First-principles data

With HSE06, we obtain for BiLiSr (P-6m2) a calculated direct gap Eg,dir of 0.933 eV, a hole effective mass (harmonic mean over directions) of 0.339 mₑ, a Hill shear modulus of 21.54 GPa, an E_Hill of 52.22 GPa, a stiffness matrix element C11 of 72.28 GPa and a stiffness matrix element C12 of 16.78 GPa. Calculations on C4H6AuF6N2P (Pa-3) (+1% uniaxial strain along [110]) with PBEsol+D3(BJ) (remark: doubtful: the cells may differ in a second way, such as a distortion that only some of them made, so their differences needn't come from the stated change) yield a calculated direct gap Eg,dir of 4.577 eV. Calculations on K2NiF4-type dicalcium silicate (I4/mmm) (+1.5% shear strain between [001] and [100]) with r2SCAN yield a calculated direct gap Eg,dir of 5.713 eV. Calculations on the (001) surface of Bi2SSe2 (Pnma) (11.2 Å film) with PBEsol yield a calculated direct gap Eg,dir of 1.341 eV. With HSE12, we obtain for PbMgF6(11-20) (R-3) (5.3 Å film) a calculated direct gap Eg,dir of 5.376 eV. With evGW0@PBEsol, we obtain for ordered Ba0.25Sr0.75O2 (Fmmm) (-1% uniaxial strain along [001]) a calculated direct gap Eg,dir of 5.216 eV. With DD-r²SCANH, we obtain for zinc sulphide (P3m1) (remark: doubtful: the k-mesh, or the interpolation on it, may be too coarse) a calculated direct gap Eg,dir of 3.839 eV. Experimentally, ZnS (sphalerite, F-43m) has a band gap of 3.54 eV (298 K). With LDA, we obtain for Bi3AsSe3 (P21/m) a calculated direct gap Eg,dir of 0.546 eV. With PBEsol0, we obtain for BiNbO4 (Cmc21) (+1% biaxial strain in the (001) plane) a calculated direct gap Eg,dir of 4.591 eV. Experiment gives BiNbO4 (P-1) an optical gap of 3.36 eV (at an unstated temperature, by diffuse reflectance, on a polycrystal). With MS1, we obtain for BeSiAs2 (Amm2) a calculated direct gap Eg,dir of 0.452 eV. With TASK, we obtain for ordered In0.4Al0.6P0.4As0.6 (Imm2) a calculated direct gap Eg,dir of 2.084 eV. Calculations on C2N2Se3 (Pnma) (at 2 GPa) with DD-r²SCANH yield a calculated direct gap Eg,dir of 3.563 eV. Calculations on SnMg2Se4 (Cmc21) with GW (G₀W₀@HSE06) yield a calculated direct gap Eg,dir of 1.580 eV. Calculations on SnZrTi2S8 (P2/m) (on the lattice of Hf2ZrSnS8) with HSE06 yield a calculated direct gap Eg,dir of 1.142 eV. Calculations on C18H12ClN3O3 (P-1) (at 2 GPa) with HSE06+D3(BJ) (remark: doubtful: the cell isn't fully relaxed) yield a calculated direct gap Eg,dir of 3.013 eV.